Calculations on CsHg2I6U [R-3] with r2SCAN+U yield a calculated smallest direct gap of 1.09 eV and a calculated SOC-corrected band gap of 1.03 eV.
With HSE06, we obtain for Mo2O8SmTl [P4/nnc] (remark: 4f levels left out) a calculated smallest direct gap of 4.58 eV, a calculated SOC-corrected band gap of 4.51 eV and a calculated direct gap E_g,dir with spin-orbit coupling included of 4.53 eV.
With r2SCAN, we obtain for NpO4Rb [P2_1/c] a calculated smallest direct gap of 1.49 eV and a calculated SOC-corrected band gap of 1.02 eV.
Calculations on O23Tm10Zr4 [Amm2] with r2SCAN0 (remark: 4f levels left out) yield a calculated smallest direct gap of 6.44 eV.
Calculations on Cl4H2RbTl [I422] with HSE06 yield a calculated smallest direct gap of 5.26 eV, a calculated SOC-corrected band gap of 4.51 eV and a calculated direct gap E_g,dir with spin-orbit coupling included of 4.66 eV.
Calculations on AlO4Ru [P2_1/c] with HSE06 yield a calculated smallest direct gap of 1.85 eV.
With HSE06, we obtain for CaRbS3Sc [P2_1/m] a calculated smallest direct gap of 2.89 eV.
Calculations on B2H2In2Na2O18P4 [P2_1/c] with HSE06 yield a calculated smallest direct gap of 6.36 eV and a calculated SOC-corrected band gap of 6.30 eV.
Calculations on KCaScBr6 [P-31c] with r2SCAN+rVV10 yield a calculated smallest direct gap of 3.83 eV.
Calculations on CdCsLaPo3 [Cmcm] with r2SCAN+rVV10 yield a calculated smallest direct gap of 1.46 eV and a calculated SOC-corrected band gap of 0.84 eV.
With HSE06, we obtain for Pb2S3Sr [Immm] a calculated smallest direct gap of 2.08 eV, a calculated SOC-corrected band gap of 1.35 eV and a calculated direct gap E_g,dir with spin-orbit coupling included of 1.35 eV.
Calculations on AuLaO3Sr [Cmcm] with HSE06 yield a calculated smallest direct gap of 3.50 eV, a calculated SOC-corrected band gap of 3.22 eV and a calculated direct gap E_g,dir with spin-orbit coupling included of 3.38 eV.
Calculations on cubic antiperovskite Ca3NP with HSE06 yield a calculated smallest direct gap of 1.63 eV.
With r2SCAN, we obtain for SrSeO3 [Pnma] a calculated smallest direct gap of 4.49 eV.
With HSE06, we obtain for AgNaS5 [P2/c] a calculated smallest direct gap of 2.33 eV and a calculated SOC-corrected band gap of 2.30 eV.
With HSE06, we obtain for C16H10HgN4O2 [P-1] a calculated smallest direct gap of 2.68 eV, a calculated SOC-corrected band gap of 2.67 eV and a calculated direct gap E_g,dir with spin-orbit coupling included of 2.67 eV.
With HSE06, we obtain for Cl2INa5O4 [Amm2] a calculated smallest direct gap of 4.66 eV, a calculated SOC-corrected band gap of 4.63 eV and a calculated direct gap E_g,dir with spin-orbit coupling included of 4.65 eV.
Calculations on Br8PuSn2Tl [P-1] with r2SCAN+U yield a calculated smallest direct gap of 1.74 eV and a calculated SOC-corrected band gap of 1.71 eV.
Calculations on K2P3 [Fmmm] with HSE06 yield a calculated smallest direct gap of 1.28 eV and a calculated SOC-corrected band gap of 1.28 eV.
With HSE06, we obtain for C7H13N3O3 [P-1] a calculated smallest direct gap of 6.32 eV and a calculated SOC-corrected band gap of 6.29 eV.
Calculations on AgPbMgCl5 [C2/c] with r2SCAN+rVV10 yield a calculated smallest direct gap of 2.56 eV and a calculated SOC-corrected band gap of 2.10 eV.
With HSE06, we obtain for AcRh(BO3)2 [R-3] a calculated smallest direct gap of 4.00 eV, a calculated SOC-corrected band gap of 3.78 eV and a calculated direct gap E_g,dir with spin-orbit coupling included of 3.98 eV.
With HSE06, we obtain for Al2La2O9SiSr [I4/mmm] a calculated smallest direct gap of 5.38 eV, a ρ_calc of 6.24 g/cc and a signed distance to the hull of all other phases (positive above) of 83 meV atom⁻¹.
With HSE06, we obtain for C6H18FeHgN4Sb2Se5 [P-1] a calculated smallest direct gap of 2.19 eV and a calculated SOC-corrected band gap of 2.18 eV.
Calculations on Ba3O9PbTa2 [P-3m1] with HSE06 yield a calculated smallest direct gap of 3.78 eV, a calculated SOC-corrected band gap of 3.45 eV and a calculated direct gap E_g,dir with spin-orbit coupling included of 3.64 eV.
Calculations on Hf2N2Po [Immm] with HSE06 yield a calculated smallest direct gap of 1.02 eV and a calculated SOC-corrected band gap of 0.74 eV.
With HSE06, we obtain for SSe2Y2 [C2/m] a calculated smallest direct gap of 2.57 eV and a calculated SOC-corrected band gap of 2.17 eV.
With r2SCAN+U, we obtain for CrO4Ta [P2/c] a calculated smallest direct gap of 2.78 eV and a calculated SOC-corrected band gap of 2.61 eV. Measurements on CrO4Ta (alloy, P42/mnm) find a band gap of 2.82 eV (UV-vis diffuse reflectance).
With HSE06, we obtain for Cu2O5Y2 [Pnma] a calculated smallest direct gap of 2.49 eV.
Calculations on Cl2S2V [P-1] with HSE06 yield a calculated smallest direct gap of 2.66 eV.
Calculations on PbNpBr6 [C2/m] with HSE06 yield a calculated smallest direct gap of 2.49 eV.
With HSE06, we obtain for CrO5Sr2 [C2/m] a calculated smallest direct gap of 2.14 eV and a calculated SOC-corrected band gap of 2.13 eV.